* Ga$_3$PBi$_2$ (space group P4/mmm): DFT (r2SCAN) lattice constant a 3.407 Å, lattice constant c 11.64 Å, density 8.088 g/cm³, mean distance to the nearest neighbour 2.956 Å
* amorphous La54Y24Al22 oxide: r²SCAN+rVV10 (remark: a learned potential made the glass) harmonic heat capacity (500 K) 0.452 J/(g K), harmonic heat capacity (600 K) 0.464 J/(g K)
* ScTiP$_2$ (space group R$\bar{3}$m), at 15 GPa: MACE-MPA-0 (machine-learned potential) lowest optical phonon at the zone centre (negative if imaginary) 228.4 cm⁻¹
* ordered Ba$_{0.5}$Sr$_{0.5}$CaLa$_2$O$_5$ (space group I422): HISS calculated smallest direct gap 5.169 eV
* KCu$_4$AsS$_4$ (space group P2$_1$): hybrid DFT (HSE06) formation energy -0.5 eV per atom
* BaPt$_2$Ga (space group Pmmn): DFT (r2SCAN) (remark: metallic, and in good metals electrons carry most of the heat) bulk over shear modulus 2.86, longitudinal sound speed 3.09 km/s, transverse sound speed 1.51 km/s, mean sound speed 1.70 km/s, Debye temperature 176 K, minimum lattice thermal conductivity 0.41 W/(m K)
* Hg$_3$Zn$_3$S$_4$Te$_2$ (space group Cm): hybrid DFT (HSE06) volume 26 Å³ per atom
* HfZn$_3$ (space group P$\bar{3}$m1): DFT (r2SCAN) shear modulus 43 GPa, Young's modulus 114 GPa
* Ca$_2$IrGe$_3$ (space group Fmmm): DFT (r2SCAN) nearest neighbours (Ir–Ge) 2.36 Å, nearest neighbours (Ca–Ge) 3.19 Å
* ordered WTe$_{0.5}$Se$_{1.5}$ (space group Pm): r²SCAN+rVV10 layer step in vacuum level 0.41 eV, layer thickness between outermost nuclei 3.74 Å, layer strain when freed -0.2 %, layer spacing in the crystal 6.78 Å, shortest contact between layers 3.63 Å
* K$_2$Mn(PO$_4$)$_2$ (space group P$\bar{3}$): r²SCAN+U mean Bader charge (K) 0.88 e, mean Bader charge (Mn) 2.15 e, mean Bader charge (P) 3.87 e, mean Bader charge (O) -1.46 e
* Zr$_4$RuRh (110) surface (space group P4/mmm), 6.9 Å film: hybrid DFT (HSE06) calculated band gap 0.0 eV
* Ag$_3$Ni$_2$O$_4$ (space group P6$_3$/mmc): DFT (r2SCAN) volume 12 Å³ per atom [lab value: volume = 11.72 Å³/atom (diffraction)]
* Ba$_2$Cd$_2$As$_3$ (space group C2/m): r²SCAN+rVV10 mean phonon frequency (Ba) 87 cm-1, mean phonon frequency (Cd) 95 cm-1, mean phonon frequency (As) 138 cm-1
* InGaAlAs$_3$ (space group Cm): PET-OMAD-S+D3(BJ) (machine-learned potential) lowest optical phonon at the zone centre (negative if imaginary) 52.62 cm⁻¹, mean lattice thermal conductivity at 300 K 14.01 W/(m K), mean lattice thermal conductivity at 300 K with a single isotope of each element 14.06 W/(m K)
* Sr$_6$SeS$_5$ (space group C2/m), $\mathrm{S_{Se}}$: DD-RSH-CAM (remark: further charges may be stable) transition level above valence band (+2/0) 0.12 eV, transition level below conduction band (+2/0) 4.03 eV